{"compound": "monoclinic K₃Ba₂UTe₆", "space_group": "C2/m", "method": "DFT-HSE06", "computed minimum direct band gap [eV]": 1.39}
{"compound": "rhombohedral FeF₃", "space_group": "R3̄c", "method": "DFT-HSE06", "computed minimum direct band gap [eV]": 5.45}
{"compound": "BaSr(O2)2", "space_group": "C2/m", "method": "DFT-HSE06", "computed minimum direct band gap [eV]": 4.70, "computed band gap including spin-orbit coupling [eV]": 4.70}
{"compound": "trigonal Cs₃Sb₂Br₉", "space_group": "P3̄m1", "method": "DFT-HSE06", "computed minimum direct band gap [eV]": 2.38, "computed band gap including spin-orbit coupling [eV]": 2.24, "computed direct gap Eg,dir with spin-orbit coupling included [eV]": 2.27, "experiment": "optical gap 2.66 eV (powder, exciton absorption peak), optical gap 2.3 eV (trigonal)"}
{"compound": "monoclinic Cu₂ZrSeS₂", "space_group": "C2/m", "method": "DFT-HSE06", "computed minimum direct band gap [eV]": 1.18, "computed band gap including spin-orbit coupling [eV]": 1.03}
{"compound": "C7H4Ag3O5P", "space_group": "P21/c", "method": "DFT-HSE06", "computed minimum direct band gap [eV]": 3.17, "computed band gap including spin-orbit coupling [eV]": 3.11}
{"compound": "Mn(PO4)F", "space_group": "P-1", "method": "DFT-HSE06", "computed minimum direct band gap [eV]": 2.05}
{"compound": "rhombohedral Li₃Sc₃SiS₈", "space_group": "R3̄m", "method": "DFT-HSE06", "computed minimum direct band gap [eV]": 1.61, "computed band gap including spin-orbit coupling [eV]": 1.58}
{"compound": "Nd5Cu5O13", "space_group": "P2/m", "method": "DFT-HSE06", "remark": "4f levels left out", "computed minimum direct band gap [eV]": 0.62}
{"compound": "monoclinic RbBiGeS₄", "space_group": "P2₁/c", "system": "geometry optimized at the r²SCAN+rVV10 level", "method": "LC-ωPBE", "computed minimum direct band gap [eV]": 7.28}
{"compound": "trigonal MgB₃N₃Se", "space_group": "P3̄", "method": "DFT-HSE06", "computed minimum direct band gap [eV]": 3.70}
{"compound": "monoclinic Ag₂HgI₃Br", "space_group": "Cm", "method": "DFT-HSE06", "computed minimum direct band gap [eV]": 2.09, "computed band gap including spin-orbit coupling [eV]": 1.85, "computed direct gap Eg,dir with spin-orbit coupling included [eV]": 1.85}
{"compound": "triclinic C₁₆H₂₀AuN₄NaO₄S₆", "space_group": "P1̄", "method": "DFT-HSE06", "computed minimum direct band gap [eV]": 2.17, "computed band gap including spin-orbit coupling [eV]": 2.16, "computed direct gap Eg,dir with spin-orbit coupling included [eV]": 2.16}
{"compound": "tetragonal Na₂Tl₂OBr₂", "space_group": "I4/mmm", "method": "DFT-HSE06", "computed minimum direct band gap [eV]": 3.21, "computed band gap including spin-orbit coupling [eV]": 2.97, "computed direct gap Eg,dir with spin-orbit coupling included [eV]": 3.01}
{"compound": "trigonal Sr₂CdO₃", "space_group": "P3̄m1", "method": "DFT-HSE06", "computed minimum direct band gap [eV]": 3.94, "computed band gap including spin-orbit coupling [eV]": 3.68}
{"compound": "orthorhombic Cs₂SrO₂", "space_group": "Pbcn", "method": "DFT-r2SCAN", "computed minimum direct band gap [eV]": 2.37}
{"compound": "cubic K₆EuI₈", "space_group": "Fm3̄m", "method": "r2SCAN+rVV10", "computed minimum direct band gap [eV]": 1.69, "computed band gap including spin-orbit coupling [eV]": 1.36}
{"compound": "BaSbO2Br", "space_group": "Cmcm", "method": "DFT-HSE06", "computed minimum direct band gap [eV]": 3.91}
{"compound": "Li2CeNpF8", "space_group": "I-4", "method": "DFT-HSE06", "computed minimum direct band gap [eV]": 3.81}
{"compound": "K2CdSn", "space_group": "Cmcm", "method": "DFT-HSE06", "computed minimum direct band gap [eV]": 0.60, "computed band gap including spin-orbit coupling [eV]": 0.30, "computed direct gap Eg,dir with spin-orbit coupling included [eV]": 0.61}
{"compound": "SrPrCuSe2S", "space_group": "Cmcm", "method": "DFT-HSE06", "remark": "4f levels left out", "computed minimum direct band gap [eV]": 2.17}
{"compound": "CdGaWO5", "space_group": "C2/c", "method": "DFT-HSE06", "computed minimum direct band gap [eV]": 1.65}
{"compound": "K2CuBr2Cl", "space_group": "Cmcm", "method": "DFT-HSE06", "computed minimum direct band gap [eV]": 3.26, "computed band gap including spin-orbit coupling [eV]": 3.25}
{"compound": "Bi2NiInO6", "space_group": "Pc", "method": "DFT-HSE06", "computed minimum direct band gap [eV]": 1.16, "computed band gap including spin-orbit coupling [eV]": 1.03}
{"compound": "monoclinic Cs₂RbTiCl₆", "space_group": "C2/m", "method": "r2SCAN+U+rVV10", "computed minimum direct band gap [eV]": 1.73}
{"compound": "rhombohedral In₂(CO₃)₃", "space_group": "R32", "method": "DFT-r2SCAN", "computed minimum direct band gap [eV]": 4.14}
{"compound": "Na2Cu(AsO4)(CO3)", "space_group": "P21/m", "method": "DFT-HSE06", "computed minimum direct band gap [eV]": 2.45}
{"compound": "rhombohedral Bi₂CuFeO₆", "space_group": "R3", "method": "DFT-HSE06", "computed minimum direct band gap [eV]": 1.68, "computed band gap including spin-orbit coupling [eV]": 1.29}
{"compound": "Ca2Mn2O2SeS", "space_group": "Cm", "method": "DFT-HSE06", "computed minimum direct band gap [eV]": 3.37}
{"compound": "monoclinic KHC₅O₄S₂", "space_group": "P2₁/c", "method": "DFT-HSE06", "computed minimum direct band gap [eV]": 1.65, "computed band gap including spin-orbit coupling [eV]": 1.65}
{"compound": "rhombohedral CdHfN₂", "space_group": "R3̄m", "method": "r2SCAN+rVV10", "computed minimum direct band gap [eV]": 2.70}
{"compound": "GdCuW2O8", "space_group": "P-1", "method": "DFT-HSE06", "computed minimum direct band gap [eV]": 2.79, "computed band gap including spin-orbit coupling [eV]": 2.69}